Calculated properties

With vdW-DF-cx, we obtain for CdClGaS2 (P3m1) a D_calc of 4.20 g/cc.
As measured, Ti (P63/mmc) has a plasma energy of 2.52 eV (Drude fit by eye to infrared optical constants). With r2SCAN, we obtain for α-titanium a density of states N(E) averaged over approximately EF ± 0.2 eV of 0.906 states/eV per atom, an average Fermi velocity of 2.944 10⁵ m/s, a polarization-averaged intraband plasma energy of 3.903 eV, a basal-plane Drude plasma energy ħω_p of 3.847 eV, an unscreened plasma frequency along c of 4.012 eV and a ρ × λ (directional average) of 12.11 10⁻¹⁶ Ω m².
Calculations on Eu2Bi2Te2S3 (P-3m1) with r²SCAN+rVV10 yield a D_calc of 6.81 g/cc, an E_coh of 3.96 eV atom⁻¹ and an electronic density of states at the Fermi level N(EF) of 0.07 per eV per atom.
Calculations on fcc vanadium dihydride with PW91 yield a density of states N(E) averaged over approximately EF ± 0.2 eV of 0.485 states/eV per atom and an average Fermi velocity of 3.356 10⁵ m/s.